{"compound": "lithia", "space_group": "Fm-3m", "system": "+1% biaxial strain parallel to (001)", "method": "PBE", "atomic volume [A^3/atom]": 8.7, "experimental value": "unstrained Li2O (Fm-3m): volume = 8.19 Å³/atom (diffraction)"}
{"compound": "Rb4ZnO3", "space_group": "P63/mmc", "method": "r2SCAN", "calculated Eg (direct) [eV]": 0.84}
{"compound": "TaNS", "space_group": "P21/c", "method": "r2SCAN", "ρ_calc [g/cc]": 9.251, "mean distance to the closest neighbouring atom [Å]": 2.224, "unit-cell parameter a [Å]": 5.437, "b-axis lattice constant [Å]": 5.585, "unit-cell parameter c [Å]": 5.430, "cell angle beta (conventional cell) [deg]": 98.72}
{"compound": "LiNi2FeO4", "space_group": "Imma", "method": "r2SCAN+U", "ΔEf [eV/atom]": -1.56}
{"compound": "SrAgHg", "space_group": "Imm2", "method": "PET-OMAD", "MLIP-predicted thermal pressure coefficient αK_T at 300 K [MPa/K]": 2.33}
{"compound": "scheelite-type barium molybdate", "space_group": "I41/a", "method": "PBE", "total magnetic moment per atom [μ_B/atom]": 0.00}
{"compound": "P2OSF4", "space_group": "P21/m", "method": "r2SCAN+rVV10", "calculated electronic band gap [eV]": 4.84}
{"compound": "LiPt", "space_group": "P-6m2", "method": "r2SCAN", "c-axis resistivity–mean free path product [10⁻¹⁶ Ω m²]": 33.18}